BaSrSi (space group Pnma) was studied in PET-OMAD-S (machine-learned potential), where its lowest zone-center optical phonon frequency (negative if imaginary) equals 48.03 cm^-1, its direction-averaged CLTE at 300 K equals 26.90 ppm/°C, its macroscopic Grüneisen parameter at 300 K equals 1.857, its heat capacity at constant pressure (300 K) equals 75.96 J/(mol K) and its entropy S at T = 298.15 K equals 133.32 J/(mol K).

Sc2RuCo (space group Fm-3m) was studied in PET-OMAD-S (machine-learned potential), where its lowest zone-center optical phonon frequency (negative if imaginary) equals 181.5 cm^-1, its direction-averaged CLTE at 300 K equals 9.552 ppm/°C, its macroscopic Grüneisen parameter at 300 K equals 1.506, its heat capacity at constant pressure (300 K) equals 93.88 J/(mol K) and its entropy S at T = 298.15 K equals 117.52 J/(mol K).

In experiments on SiO2 (amorphous), the linear thermal expansion coefficient is 0.55 10⁻⁶/K (bulk). In experiments on SiO2 (phase not stated), the standard entropy is 43.5 J/(mol K) (298 K). In experiments on SiO2 (α), the Grüneisen parameter is 0.7. In experiments on SiO2 (α-quartz, P3121), the heat capacity is 44.7 J/(mol K) (293 K). Within r2SCAN meta-GGA, SiO$_2$ (space group C222$_1$) is found to have a lowest zone-center optical phonon frequency (negative if imaginary) of 52.48 cm^-1, a direction-averaged CLTE at 300 K of 22.37 ppm/°C, a macroscopic Grüneisen parameter at 300 K of 0.755, a heat capacity at constant pressure (300 K) of 45.09 J/(mol K) and an entropy S at T = 298.15 K of 46.86 J/(mol K).

PbFCl-type ZrOS was studied in DFT (PBEsol), where its lowest zone-center optical phonon frequency (negative if imaginary) equals 169.3 cm^-1, its direction-averaged CLTE at 300 K equals 7.761 ppm/°C, its linear thermal expansion coefficient perpendicular to the c axis at 300 K equals 8.354 ppm/°C, its linear thermal expansivity along c at 300 K equals 6.575 ppm/°C, its macroscopic Grüneisen parameter at 300 K equals 1.697 and its heat capacity at constant pressure (300 K) equals 61.71 J/(mol K).

Experimentally, GaSb (F-43m) has a Grüneisen parameter of 0.75 (high-temperature value, thermal expansion) and a heat capacity of 48.5 J/(mol K) (298.15 K). Experimentally, GaSb (cubic, F-43m) has a linear thermal expansion coefficient of 6.1 10⁻⁶/K (single crystal, 300 K). Experimentally, GaSb (zincblende, F-43m) has a linear thermal expansion coefficient of 6.9 10⁻⁶/K (300 K). GaSb (space group R-3m) was studied in DFT (PBEsol), where its lowest zone-center optical phonon frequency (negative if imaginary) equals 36.65 cm^-1, its direction-averaged CLTE at 300 K equals 7.138 ppm/°C, its linear thermal expansion coefficient perpendicular to the c axis at 300 K equals 7.211 ppm/°C, its linear thermal expansivity along c at 300 K equals 6.992 ppm/°C, its macroscopic Grüneisen parameter at 300 K equals 0.776 and its heat capacity at constant pressure (300 K) equals 48.02 J/(mol K).

Within PET-OMAD-S (machine-learned potential), Mg$_2$HfO$_4$ (space group C2/m) is found to have a lowest zone-center optical phonon frequency (negative if imaginary) of 133.4 cm^-1, a direction-averaged CLTE at 300 K of 7.747 ppm/°C, a macroscopic Grüneisen parameter at 300 K of 1.278, a heat capacity at constant pressure (300 K) of 133.07 J/(mol K) and an entropy S at T = 298.15 K of 125.86 J/(mol K).

Within PET-OMAD-S (machine-learned potential), In$_4$N$_3$P (space group Cm) is found to have a lowest zone-center optical phonon frequency (negative if imaginary) of 57.86 cm^-1, a direction-averaged CLTE at 300 K of 4.376 ppm/°C, a macroscopic Grüneisen parameter at 300 K of 0.703, a heat capacity at constant pressure (300 K) of 166.40 J/(mol K) and an entropy S at T = 298.15 K of 208.96 J/(mol K).

Within r2SCAN meta-GGA, ScPdAs (space group F-43m) is found to have a lowest zone-center optical phonon frequency (negative if imaginary) of 175.8 cm^-1, a direction-averaged CLTE at 300 K of 10.00 ppm/°C, a macroscopic Grüneisen parameter at 300 K of 1.726, a heat capacity at constant pressure (300 K) of 71.43 J/(mol K) and an entropy S at T = 298.15 K of 97.50 J/(mol K).

PtCu$_3$ (space group Cmmm) was studied in r2SCAN meta-GGA, where its lowest zone-center optical phonon frequency (negative if imaginary) equals 74.89 cm^-1, its direction-averaged CLTE at 300 K equals 12.27 ppm/°C, its macroscopic Grüneisen parameter at 300 K equals 2.194, its heat capacity at constant pressure (300 K) equals 98.04 J/(mol K) and its entropy S at T = 298.15 K equals 139.52 J/(mol K).

Within PET-OMAD-S (machine-learned potential), RbTlO$_2$ (space group R-3m) is found to have a lowest zone-center optical phonon frequency (negative if imaginary) of 71.11 cm^-1, a direction-averaged CLTE at 300 K of 16.00 ppm/°C, a linear thermal expansion coefficient perpendicular to the c axis at 300 K of 16.10 ppm/°C, a linear thermal expansivity along c at 300 K of 15.80 ppm/°C, a macroscopic Grüneisen parameter at 300 K of 1.671 and a heat capacity at constant pressure (300 K) of 92.32 J/(mol K).

BaIn$_2$P$_2$ (space group R-3m) was studied in r2SCAN meta-GGA, where its lowest zone-center optical phonon frequency (negative if imaginary) equals 59.52 cm^-1, its direction-averaged CLTE at 300 K equals 10.11 ppm/°C, its linear thermal expansion coefficient perpendicular to the c axis at 300 K equals 9.301 ppm/°C, its linear thermal expansivity along c at 300 K equals 11.72 ppm/°C, its macroscopic Grüneisen parameter at 300 K equals 1.162 and its heat capacity at constant pressure (300 K) equals 118.50 J/(mol K).

Within DFT (PBEsol), MgCu$_2$GeTe$_4$ (space group I-42m) is found to have a lowest zone-center optical phonon frequency (negative if imaginary) of 40.88 cm^-1, a direction-averaged CLTE at 300 K of 6.355 ppm/°C, a macroscopic Grüneisen parameter at 300 K of 0.707, a heat capacity at constant pressure (300 K) of 191.68 J/(mol K) and an entropy S at T = 298.15 K of 324.48 J/(mol K).

Within r2SCAN meta-GGA, ZrPtPb (space group F-43m) is found to have a lowest zone-center optical phonon frequency (negative if imaginary) of 141.3 cm^-1, a direction-averaged CLTE at 300 K of 7.699 ppm/°C, a macroscopic Grüneisen parameter at 300 K of 1.751, a heat capacity at constant pressure (300 K) of 72.99 J/(mol K) and an entropy S at T = 298.15 K of 116.01 J/(mol K).

Within r2SCAN meta-GGA, ScYN$_2$ (space group Pmmm) is found to have a lowest zone-center optical phonon frequency (negative if imaginary) of 120.8 cm^-1, a direction-averaged CLTE at 300 K of 9.067 ppm/°C, a macroscopic Grüneisen parameter at 300 K of 2.008, a heat capacity at constant pressure (300 K) of 81.28 J/(mol K) and an entropy S at T = 298.15 K of 76.28 J/(mol K).

Ca$_3$Sr$_3$As$_4$P$_2$ (space group P-62m) was studied in r2SCAN meta-GGA, where its lowest zone-center optical phonon frequency (negative if imaginary) equals 88.17 cm^-1, its direction-averaged CLTE at 300 K equals 11.96 ppm/°C, its macroscopic Grüneisen parameter at 300 K equals 1.222, its heat capacity at constant pressure (300 K) equals 288.4 J/(mol K) and its entropy S at T = 298.15 K equals 422.8 J/(mol K).

SnSSe (space group I212121) was studied in PET-OMAD-S (machine-learned potential), where its lowest zone-center optical phonon frequency (negative if imaginary) equals 36.31 cm^-1, its direction-averaged CLTE at 300 K equals 5.415 ppm/°C, its macroscopic Grüneisen parameter at 300 K equals 0.159, its heat capacity at constant pressure (300 K) equals 69.96 J/(mol K) and its entropy S at T = 298.15 K equals 118.23 J/(mol K).

Within PET-OMAD-S (machine-learned potential), MgSc$_2$Al (space group Fm-3m) is found to have a lowest zone-center optical phonon frequency (negative if imaginary) of 205.8 cm^-1, a direction-averaged CLTE at 300 K of 14.63 ppm/°C, a macroscopic Grüneisen parameter at 300 K of 1.427, a heat capacity at constant pressure (300 K) of 93.36 J/(mol K) and an entropy S at T = 298.15 K of 114.28 J/(mol K).

SrCaMgAsP (space group Cmc2$_1$) was studied in PET-OMAD-S (machine-learned potential), where its lowest zone-center optical phonon frequency (negative if imaginary) equals 78.19 cm^-1, its direction-averaged CLTE at 300 K equals 15.74 ppm/°C, its macroscopic Grüneisen parameter at 300 K equals 1.274, its heat capacity at constant pressure (300 K) equals 118.65 J/(mol K) and its entropy S at T = 298.15 K equals 164.25 J/(mol K).

VCr2 (space group I4/mmm) was studied in PET-OMAD-S (machine-learned potential), where its lowest zone-center optical phonon frequency (negative if imaginary) equals 232.6 cm^-1, its direction-averaged CLTE at 300 K equals 7.962 ppm/°C, its linear thermal expansion coefficient perpendicular to the c axis at 300 K equals 7.809 ppm/°C, its linear thermal expansivity along c at 300 K equals 8.269 ppm/°C, its macroscopic Grüneisen parameter at 300 K equals 1.686 and its heat capacity at constant pressure (300 K) equals 67.38 J/(mol K).

When Si2N2O (Cmc21) is measured, the linear thermal expansion coefficient is 4.3 10⁻⁶/K (ceramic, 298 to 1273 K) and the standard entropy is 44.26 J/(mol K) (sinoite, 298.15 K). Si2N2O (space group Cmc21) was studied in PET-OMAD-S (machine-learned potential), where its lowest zone-center optical phonon frequency (negative if imaginary) equals 178.0 cm^-1, its direction-averaged CLTE at 300 K equals 1.425 ppm/°C, its macroscopic Grüneisen parameter at 300 K equals 0.268, its heat capacity at constant pressure (300 K) equals 70.30 J/(mol K) and its entropy S at T = 298.15 K equals 55.05 J/(mol K).

Within r2SCAN meta-GGA, B$_3$PAsSb (space group Cm) is found to have a lowest zone-center optical phonon frequency (negative if imaginary) of 154.9 cm^-1, a direction-averaged CLTE at 300 K of 3.882 ppm/°C, a macroscopic Grüneisen parameter at 300 K of 0.804, a heat capacity at constant pressure (300 K) of 101.46 J/(mol K) and an entropy S at T = 298.15 K of 92.58 J/(mol K).

MgYPdCu (space group F-43m) was studied in PET-OMAD-S (machine-learned potential), where its lowest zone-center optical phonon frequency (negative if imaginary) equals 81.33 cm^-1, its direction-averaged CLTE at 300 K equals 16.46 ppm/°C, its macroscopic Grüneisen parameter at 300 K equals 1.883, its heat capacity at constant pressure (300 K) equals 98.36 J/(mol K) and its entropy S at T = 298.15 K equals 159.76 J/(mol K).

Measurements on NiP2 (C2/c) find a standard entropy of 73.3 J/(mol K) (298 K). Measurements on NiP2 (cubic pyrite type, Pa-3) find a heat capacity of 66.96 J/(mol K) (ceramic, 303.64 K, calorimetry with 4He cooling). Within DFT (PBEsol), NiP$_2$ (space group Pnnm) is found to have a lowest zone-center optical phonon frequency (negative if imaginary) of 163.1 cm^-1, a direction-averaged CLTE at 300 K of 7.045 ppm/°C, a macroscopic Grüneisen parameter at 300 K of 1.294, a heat capacity at constant pressure (300 K) of 63.39 J/(mol K) and an entropy S at T = 298.15 K of 59.16 J/(mol K).

BeCdSi$_2$As$_4$ (space group I-4) was studied in r2SCAN meta-GGA, where its lowest zone-center optical phonon frequency (negative if imaginary) equals 78.63 cm^-1, its direction-averaged CLTE at 300 K equals 5.729 ppm/°C, its macroscopic Grüneisen parameter at 300 K equals 0.766, its heat capacity at constant pressure (300 K) equals 174.96 J/(mol K) and its entropy S at T = 298.15 K equals 220.08 J/(mol K).

Within r2SCAN meta-GGA, SnHfSi2O8 (space group C2/m) is found to have a lowest zone-center optical phonon frequency (negative if imaginary) of 101.0 cm^-1, a direction-averaged CLTE at 300 K of 4.186 ppm/°C, a macroscopic Grüneisen parameter at 300 K of 1.173, a heat capacity at constant pressure (300 K) of 204.2 J/(mol K) and an entropy S at T = 298.15 K of 167.4 J/(mol K).

IrCuAl$_2$ (space group P4/mmm) was studied in DFT (PBEsol), where its lowest zone-center optical phonon frequency (negative if imaginary) equals 122.7 cm^-1, its direction-averaged CLTE at 300 K equals 11.84 ppm/°C, its macroscopic Grüneisen parameter at 300 K equals 2.225, its heat capacity at constant pressure (300 K) equals 93.20 J/(mol K) and its entropy S at T = 298.15 K equals 116.84 J/(mol K).

NbMo$_3$ (space group P4/mmm) was studied in DFT (PBEsol), where its lowest zone-center optical phonon frequency (negative if imaginary) equals 146.7 cm^-1, its direction-averaged CLTE at 300 K equals 4.996 ppm/°C, its linear thermal expansion coefficient perpendicular to the c axis at 300 K equals 4.714 ppm/°C, its linear thermal expansivity along c at 300 K equals 5.560 ppm/°C, its macroscopic Grüneisen parameter at 300 K equals 1.563 and its heat capacity at constant pressure (300 K) equals 94.40 J/(mol K).

Sc$_2$InN$_3$ (space group P-3m1) was studied in PET-OMAD-S (machine-learned potential), where its lowest zone-center optical phonon frequency (negative if imaginary) equals 124.6 cm^-1, its direction-averaged CLTE at 300 K equals 8.914 ppm/°C, its linear thermal expansion coefficient perpendicular to the c axis at 300 K equals 7.017 ppm/°C, its linear thermal expansivity along c at 300 K equals 12.71 ppm/°C, its macroscopic Grüneisen parameter at 300 K equals 1.846 and its heat capacity at constant pressure (300 K) equals 120.48 J/(mol K).

Within r2SCAN meta-GGA, SrScCuTe$_3$ (space group Cmcm) is found to have a lowest zone-center optical phonon frequency (negative if imaginary) of 41.88 cm^-1, a direction-averaged CLTE at 300 K of 16.82 ppm/°C, a macroscopic Grüneisen parameter at 300 K of 1.533, a heat capacity at constant pressure (300 K) of 148.86 J/(mol K) and an entropy S at T = 298.15 K of 260.28 J/(mol K).

Within r2SCAN meta-GGA, MgTiIr$_2$ (space group Fm-3m) is found to have a lowest zone-center optical phonon frequency (negative if imaginary) of 171.1 cm^-1, a direction-averaged CLTE at 300 K of 7.005 ppm/°C, a macroscopic Grüneisen parameter at 300 K of 1.780, a heat capacity at constant pressure (300 K) of 90.92 J/(mol K) and an entropy S at T = 298.15 K of 111.40 J/(mol K).

TaTiW$_2$ (space group Fm-3m) was studied in DFT (PBEsol), where its lowest zone-center optical phonon frequency (negative if imaginary) equals 141.8 cm^-1, its direction-averaged CLTE at 300 K equals 6.271 ppm/°C, its macroscopic Grüneisen parameter at 300 K equals 1.741, its heat capacity at constant pressure (300 K) equals 98.56 J/(mol K) and its entropy S at T = 298.15 K equals 139.24 J/(mol K).

Within DFT (PBEsol), SrSiN$_2$ (space group I-42d) is found to have a lowest zone-center optical phonon frequency (negative if imaginary) of 141.0 cm^-1, an orientationally averaged electronic relative permittivity ε$_r$,∞ of 5.204, a direction-averaged CLTE at 300 K of 8.010 ppm/°C, a macroscopic Grüneisen parameter at 300 K of 1.424, a heat capacity at constant pressure (300 K) of 70.28 J/(mol K) and an entropy S at T = 298.15 K of 73.24 J/(mol K).